First-principles data

r²SCAN gives Mg4Ag (space group R-3m) a resistivity times mean free path along worst axis of 10.7 ×10⁻¹⁶ Ω m².

r²SCAN gives amorphous Ta68B32 (remark: a learned potential made the glass) a harmonic heat capacity (100 K) of 0.103 J/(g K), a harmonic heat capacity (150 K) of 0.128 J/(g K), a harmonic heat capacity (200 K) of 0.145 J/(g K), a harmonic heat capacity (250 K) of 0.158 J/(g K), a harmonic heat capacity (300 K) of 0.166 J/(g K) and a harmonic heat capacity (400 K) of 0.178 J/(g K).

r²SCAN gives the (101) facet of CaNi2Cu4 (space group I4/mmm) (3.8 Å thin film) a surface energy of 1.7 J/m2.

HSE predicts that the (100) facet of CaY3Zr2N6 (space group C2/m) (14.2 Å thin film) (remark: doubtful: it includes the strain energy of another functional's geometry) has a surface energy of 1.3 J/m2.

r²SCAN predicts that CsRbLiRhBr6 (space group P3m1) (+1.5% equibiaxial strain in (11-20)) has an energy relative to the unstrained cell of 1.201 meV/atom and a mean in-plane stress, positive in tension of 0.395 GPa.

r2SCAN with HSE06 band edges predicts that Sb on Ge's site in ilmenite-type MgGeO3 (space group R-3) (in the growth that favours it most) has a formation energy with Fermi level at valence band top (charge +1) of -2.79 eV and a formation energy with Fermi level at valence band top (charge -1) of 7.44 eV.

r2SCAN with HSE06 band edges gives a Mo3Ni gate electrode on ZrO2 (remark: a learned potential made the glass; doubtful) a hole barrier of 3.834 eV.

HSE gives C6H8Br2N2Ni (space group P2/c) (remark: doubtful) a hole mass (harmonic mean over directions) of 3.825 m_e.

HSE gives KNaPo (space group P4/nmm) a theoretical band gap of 1.9 eV.

r²SCAN predicts that Ca6AgIn2 (space group P42/mnm) has a reflectance (450 nm) of 66 %, a reflectance (550 nm) of 67 %, a reflectance (633 nm) of 69 % and a reflectance (650 nm) of 69 %.

r2SCAN+rVV10 gives BaLa4Te5 (space group C2/m) (remark: metallic, and in good metals electrons carry most of the heat) a bulk over shear modulus of 2.12, a longitudinal sound speed of 3.73 km/s, a transverse sound speed of 2.01 km/s, a mean sound speed of 2.24 km/s, a Debye temperature of 204 K and a minimum lattice thermal conductivity of 0.40 W/(m K).

r²SCAN gives the (102) facet of SrAu3Ga4 (space group P4/mmm) (Ga-terminated, with AuGa beneath) a work function of 3.9 eV.

r²SCAN predicts that Sr3In2F12 (space group P4/mbm) has a distance to the next valence band of 0.00 eV.

r2SCAN+rVV10 with HSE06 band edges predicts that a vertical InOCl/MoO3 heterostructure of monolayers (remark: this method failed a lab check: barrier for holes) has a hole barrier from the lower sheet into the upper of -0.864 eV.

r²SCAN gives MnP-type ZrTe (under 3 GPa pressure) a density of states within about 0.2 eV of the Fermi level of 0.377 states/eV per atom.

r²SCAN gives LaRh2Cu2B (space group Cmm2) a colour CIELAB (L*) of 78, a colour CIELAB (a*) of -2, a colour CIELAB (b*) of 4 and a colour CIELAB (C*) of 4.

r2SCAN shifted to the HSE06 gap gives Sr2CuF6 (space group I4/mmm) an onset of direct absorption at 1 per μm of 4.24 eV, a theoretical onset above band gap of 0.58 eV, an onset of direct absorption at 10 per μm of 4.29 eV, a direct absorption at 589 nm of 0.00 per μm and an efficiency of an ideal solar cell 0.5 μm thick by direct absorption of 0.0 %.

r2SCAN+rVV10 shifted to the HSE06 gap predicts that C6H5F3N2OS (space group Pnma) has a refractive index at long wavelengths of 1.75, an electronic permittivity of 3.06, a refractive index at 589 nm of 1.80, a birefringence at long wavelengths of 0.368, a birefringence at 589 nm of 0.425 and a Abbe number of 18.

r2SCAN+rVV10 with HSE06 band edges predicts that R-3m RbErO2(10-14) on P21/m PbTi3O7(001) (remark: 4f levels left out) has a valence offset (film less substrate) of -0.966 eV and a conduction offset (film less substrate) of 0.837 eV.

When SrIrO3 (Pnma) is measured, the band gap is 0 eV (a metal, no gap). HSE gives SrIrO3 (space group C2/c) a theoretical band gap with spin-orbit coupling of 0.00 eV.

r²SCAN predicts that Pm2Ni (space group C2/m) (remark: another defect is cheaper) has an energy of the cheapest swap of two unlike atoms of 3.08 eV.

GGA-PBEsol gives Ba3GeO (space group Pnma) (+1.2% shear strain between [001] and [100]) (remark: doubtful: the gap is so narrow that the bands may be inverted) a mean electron mass of 0.40 m_e.

SevenNet-l3i5 (machine-learned potential) predicts that Ba2SbZnN (space group P4/mmm) has an elastic constant C44 of 10.26 GPa, a Poisson's ratio (Hill average) of 0.310, a longitudinal speed of sound in a polycrystal of 3.352 km/s, a transverse speed of sound in a polycrystal of 1.758 km/s and an elastic Debye temperature of 186.6 K.

r²SCAN predicts that AgVO3 (space group R-3) has a rms displacement along one axis at 0 K (Ag) of 0.044 Å, a rms displacement along one axis at 0 K (V) of 0.041 Å and a rms displacement along one axis at 0 K (O) of 0.059 Å.